Crystal; Symmetry; Case; lab value; Method; Result
trigonal NiPdSb2; P-3m1; element: Sb; -; r2SCAN+rVV10, harmonic; "ratio of the lowest phonon gap's upper edge to its lower (1 if there is no gap) by r2SCAN 1.05; zero-point energy by r2SCAN 25.4 meV per atom; vibrational entropy at 298 K by r2SCAN 151.2 J/(mol K); mean frequency of Sb's vibrations by r2SCAN 128 cm⁻¹; mean force constant of Sb by r2SCAN 130 N/m; root-mean-square displacement of Sb along one axis at 0 K by r2SCAN 0.0354 Å"
rock-salt lithium fluoride (LiF); -; -; linear thermal expansion coefficient 34 10⁻⁶/K (from volume expansion, one third of beta), Grüneisen parameter 1.58 (NaCl structure, high-temperature limit), heat capacity 41.6 J/(mol K) (298.15 K, evaluated compilation), standard entropy 36 J/(mol K) (cubic); PBE; "mean linear thermal expansion coefficient at 300 K 34.49 10⁻⁶/K; mean Grüneisen parameter at 300 K 1.762; heat capacity at constant pressure at 300 K 43.32 J/(mol K); entropy at 298.15 K 37.22 J/(mol K)"
tetragonal Zr5F16; P4/nnc; -; -; a learned potential, harmonic, on a structure that the potential relaxed and DFT didn't; "ratio of the lowest phonon gap's upper edge to its lower (1 if there is no gap) by a learned potential 1; zero-point energy by a learned potential 56.4 meV per atom; vibrational entropy at 298 K by a learned potential 424 J/(mol K)"
tetragonal CaCd3Ge4P8; P-4; -; -; a learned potential, quasi-harmonic to first order, at constant pressure, on a structure that the potential relaxed and DFT didn't; heat capacity at constant pressure at 300 K by a learned potential 355 J/(mol K)